{"compound": "Sr6SnS8", "space_group": "No. 225", "method": "PBEsol", "me* [m₀]": 0.36}
{"compound": "Li3Ni3FeO8", "space_group": "No. 2", "method": "HSE06", "calculated Eg [eV]": 1.7}
{"compound": "AgCoIrF6", "space_group": "No. 163", "method": "r²SCAN+U", "root-mean-square displacement of Ag along one axis at 298 K [angstrom]": 0.123, "root-mean-square displacement of Co along one axis at 298 K [angstrom]": 0.120, "root-mean-square displacement of Ir along one axis at 298 K [angstrom]": 0.106, "root-mean-square displacement of F along one axis at 298 K [angstrom]": 0.145}
{"compound": "La5ZnPb3", "space_group": "No. 193", "system": "V_Zn (q = 0), simulation box of 36 atoms", "method": "PBEsol", "density of states within about 0.4 eV of the Fermi energy [states/eV per atom]": 1.137}
{"compound": "NASICON-type lithium titanium phosphate", "method": "r2SCAN", "ratio of bulk modulus to shear modulus": 1.66, "speed of longitudinal sound waves [km s⁻¹]": 7.93, "shear-wave speed cs [km s⁻¹]": 4.59, "mean sound velocity vm [km s⁻¹]": 5.09, "ΘD [K]": 659, "theoretical minimum κL [W/(m·K)]": 1.8}
{"compound": "Ta3WNiSi", "space_group": "No. 35", "system": "partner: Cu(111)", "method": "r2SCAN", "r²SCAN adhesion energy per unit area on copper (111) [J m-2]": 4.18, "ratio of work of adhesion to work of cohesion for the interface with Cu(111) (DFT-r2SCAN)": 1.33}
{"compound": "Mn5Al8", "space_group": "No. 217", "measured": "Mn5Al8 (R3m): formation enthalpy = -40.8 kcal/mol (298 K)", "method": "r2SCAN", "E_f [eV/atom]": -0.3}
{"compound": "Sr2MgAu4Ga3", "space_group": "No. 115", "method": "r2SCAN", "bulk elastic modulus [GPa]": 72}
{"compound": "CdInPSe", "space_group": "No. 160", "method": "r2SCAN", "ordinary refractive index": 2.866, "nc": 2.842}
{"compound": "Hf4AlN2", "space_group": "No. 63", "system": "(011)-oriented surface", "method": "PBEsol", "E_surf [J m-2]": 2.1}
{"compound": "Y3Co2Sn3", "space_group": "Cmcm", "method": "r2SCAN", "magnitude of the Co spin magnetic moment with spin-orbit coupling [μB]": 1.48}
{"compound": "Li2GeSiO2N2", "space_group": "No. 31", "method": "HSE06", "calculated direct band gap [eV]": 2.93, "theoretical density [g/cc]": 3.57, "E_compound − E_competing phases [meV atom⁻¹]": 203}
{"compound": "La5As4Br", "space_group": "No. 87", "method": "r²SCAN+rVV10", "EFG Vzz (As) [×10²¹ V/m²]": -2.74, "(Vxx − Vyy)/Vzz at the As site": 0.12, "modulus of the arsenic nuclear quadrupole coupling e²Qq/h [MHz]": 20.6, "frequency of the uppermost As NQR line [MHz]": 10.3, "EFG Vzz (Br) [×10²¹ V/m²]": 1.25, "(Vxx − Vyy)/Vzz at the Br site": 0.00}
{"compound": "AlFeB2O6", "space_group": "No. 148", "method": "HSE06", "remark": "not the ground state", "largest on-site spin moment [μB]": 4.254}
{"compound": "SrIr4Zn8", "space_group": "No. 139", "method": "r2SCAN", "calculated Eg [eV]": 0.0}
{"compound": "C14H14O2S", "space_group": "Pc", "method": "r²SCAN+rVV10", "E_f [eV/atom]": -0.1}
{"compound": "AgAuZn3", "space_group": "Pnma", "method": "r2SCAN", "4d-projected electron count per Ag site in the occupied bands": 9.9, "Ag 4d-band center vs. EF (occupied states) [eV]": -5.09, "5d-projected electron count per Au site in the occupied bands": 9.8, "Au 5d-band center vs. EF (occupied states) [eV]": -5.22, "3d-projected electron count per Zn site in the occupied bands": 10, "Zn 3d-band center vs. EF (occupied states) [eV]": -7.76}
{"compound": "Ba2Y(CO3)2F3", "space_group": "No. 60", "method": "r2SCAN", "calculated Eg [eV]": 6.1}
{"compound": "KSrLaCl6", "space_group": "No. 163", "method": "HSE06", "calculated Eg [eV]": 6.6}
{"compound": "CuAg7", "space_group": "No. 166", "method": "r2SCAN", "worst-axis ρ0λ [×10⁻¹⁶ Ω m²]": 10.7}
{"compound": "I-4 Zr3Te(100) on I4/mcm TlInSe2(211)", "method": "r²SCAN+rVV10", "shortest interfacial contact distance [angstrom]": 2.51, "interface dipole barrier [eV]": -1.16}
{"compound": "Y2LaNi", "space_group": "P4mm", "method": "PBEsol", "lowest ω_opt(Γ) (< 0 if imaginary) [cm⁻¹]": 52.37}
{"compound": "AlInAs2(112) (P-4m2) [zincblende (110)] on top of Na2S5(110) (Pnma)", "method": "r²SCAN+rVV10 with HSE06 band edges", "valence-band edge of the film above that of the substrate [eV]": 1.16, "conduction-band edge of the film above that of the substrate [eV]": -0.22}
{"compound": "Sr3Al11", "space_group": "Immm", "method": "r2SCAN", "ħω_p [eV]": 4.32, "Fermi velocity vF (rms) [×10⁵ m/s]": 6.55, "ρ0 × λ [×10⁻¹⁶ Ω m²]": 18.5, "min. plasma freq. [eV]": 3.71, "plasma frequency along the direction where it is highest [eV]": 4.98, "product of resistivity and electron mean free path along the most favourable axis [×10⁻¹⁶ Ω m²]": 15.1}
{"compound": "V4MoSb4", "space_group": "No. 87", "method": "r2SCAN", "theoretical density [g/cc]": 7.42}
{"compound": "B2 rubidium iodide", "measured": "bulk modulus = 13.7 GPa (extrapolated to zero pressure, where this structure is unstable, at 300 K, by x-ray diffraction under compression, on a polycrystal); RbI (Fm-3m): Young's modulus = 13 GPa (polycrystal, 298 K); RbI (cubic, Fm-3m): density = 3.55 g/cm³ (298 K); RbI (rock salt, Fm-3m): shear modulus = 4.99 GPa (295 K, Hill average of measured single-crystal constants, ultrasonic pulse), Poisson's ratio = 0.303 (298 K, Hill average of measured single-crystal constants, ultrasonic pulse)", "method": "r²SCAN+rVV10", "G-modulus [GPa]": 9.4, "Young's modulus (Y) [GPa]": 23.5, "Poisson ratio": 0.25, "theoretical density [g/cc]": 4.23, "bulk modulus of elasticity [GPa]": 15.6, "universal anisotropy factor AU": 0.41}
{"compound": "Ba2ScNpS6", "space_group": "No. 14", "method": "r²SCAN+rVV10", "average Bader volume of Ba [Å³]": 26.7, "average Bader volume of Sc [Å³]": 10.0, "average Bader volume of Np [Å³]": 17.6, "average Bader volume of S [Å³]": 29.2}
{"compound": "ErAu–β-Ga2O3(001) interface", "method": "r²SCAN with HSE06 band edges", "remark": "this method failed its lab check; 4f levels left out", "ΦBn [eV]": -0.13, "ΦBp [eV]": 4.32}
{"compound": "OsSbSe", "space_group": "No. 14", "system": "temperature: 300", "method": "PBEsol", "largest eigenvalue of the κl tensor at room temperature (Peierls–Boltzmann equation, DFT-PBEsol) [W/(m·K)]": 24.94, "average lattice thermal conductivity of the isotopically pure crystal at room temperature (BTE, PBEsol) [W/(m·K)]": 23.03, "proportion of heat-carrying phonon scattering caused by 4-phonon interactions at room temperature (Peierls-Boltzmann equation, DFT-PBEsol) [%]": 2.2, "phonon mean free path at 50% cumulative lattice thermal conductivity at room temperature (BTE, PBEsol) [nm]": 98.3, "a-axis lattice thermal conductivity at room temperature (BTE, PBEsol) [W/(m·K)]": 22.63, "BTE-calculated LTC parallel to the b axis at room temperature using the PBEsol functional [W/(m·K)]": 20.68}
{"compound": "CaV(CO3)2", "space_group": "No. 148", "system": "temperature: 600 K", "method": "r²SCAN+U", "phonon frequency below which 50% of the heat is carried for a grain size of 100 nm [cm⁻¹]": 96, "phonon frequency below which 90% of the heat is carried for a grain size of 100 nm [cm⁻¹]": 230}
{"compound": "K3Ta3Si2O13", "space_group": "No. 189", "method": "r2SCAN", "G-modulus [GPa]": 81.9, "Young's modulus (Y) [GPa]": 199, "Poisson ratio": 0.22, "theoretical density [g/cc]": 5.50, "bulk modulus of elasticity [GPa]": 115, "universal anisotropy factor AU": 0.38}
{"compound": "Cr2MnIr9", "space_group": "P-1", "method": "r2SCAN", "magnitude of the Cr spin magnetic moment with spin-orbit coupling [μB]": 2.50, "magnitude of the Mn spin magnetic moment with spin-orbit coupling [μB]": 3.37}